According to DFT-r2SCAN, BaSrSn6 (R-3m) has an optical dielectric constant (real part, 633 nm) of -9.4 and an imaginary permittivity ε″ at 633 nm of 25.
At the N12 level, Na2HgSe2 (I4/mmm, No. 139) (remark: without LO-TO splitting) shows a highest phonon wavenumber at q = 0 (without LO–TO splitting) of 253 cm-1.
According to PBE0@PBE, Ga3AlN4 (Cm) has a calculated minimum vertical band gap of 4.367 eV. As measured, Ga3AlN4 (alloy, P63mc) has a band gap of 3.95 eV (film, 106 nm, 300 K, spectroscopic ellipsometry).
According to r²SCAN with HSE06 band edges, Zr-site Nb in NaCuZrS3 (Cmcm, No. 63) (in the growth that favours it most) has a defect formation energy of the +1 charge state for EF at the valence band edge of -0.04 eV, a defect formation energy of the 0 charge state for EF at the valence band edge of 0.76 eV and a defect formation energy of the -1 charge state for EF at the valence band edge of 2.01 eV.
According to DFT-r2SCAN, the IrSi/Si(111) metal-semiconductor junction, with segregated B has an interfacial energy of 1.12 J/m².
At the DFT-HSE06 level, trirutile LiFe2F6 (P4_2/mnm, No. 136) shows a largest sphere-integrated Fe moment magnitude of 3.84 μB and a largest sphere-integrated F moment magnitude of 0.11 μB.
At the DFT-r2SCAN level, Ag3InP2O8 (C2/m, No. 12) (+3% biaxial strain in the (001) plane, other dimensions held) shows an effective mass of electrons of 0.45 m₀.
At the DFT-r2SCAN level, TaZnAl (Amm2, No. 38) shows an atomic volume of 15 Å3/atom.
At the r²SCAN with HSE06 band edges level, the O self-interstitial in Lu3Ga5O12 garnet shows an E(+2/+1) - E_VBM of 0.17 eV, an E_CBM - E(+2/+1) of 5.04 eV, an E(+1/0) - E_VBM of 1.13 eV, an E_CBM - E(+1/0) of 4.07 eV, an E(0/-2) - E_VBM of 3.32 eV and an E_CBM - E(0/-2) of 1.88 eV.
According to r²SCAN+rVV10, the (10-14) surface plane of calcite-type aluminum orthoborate has a surface ionisation energy of 7.8 eV.
According to PBEsol+DMFT, NiGaSn2O6 (R3, No. 146) has a maximum PM-phase persistent d-shell moment of 1.925 μB and a largest instantaneous d-shell magnetic moment of 1.951 μB.
According to r²SCAN+SOC, mobile holes (h⁺) in Cu2HgSnTe2S2 (C2, No. 5) (remark: The undoped crystal's own electrons and holes change the coefficient by 10 μV/K or more up to 10¹⁹ per cm³ at 300 K, up to 10²⁰ at 600 K and up to 10²⁰ at 900 K, and the second set's often at heavier doping and lower temperature too. Those values, of which some even have their sign reversed, hang on the gap, and on giving electrons and holes the same relaxation time. r2SCAN usually makes a gap too narrow. HSE06 gives these bands a gap of 0.51 eV) has a (S²σ/τ)_max at T = 300 K of 12 ×10¹⁰ W/(m K² s), a (S²σ/τ)_max at T = 600 K of 38 ×10¹⁰ W/(m K² s) and a (S²σ/τ)_max at T = 900 K of 60 ×10¹⁰ W/(m K² s).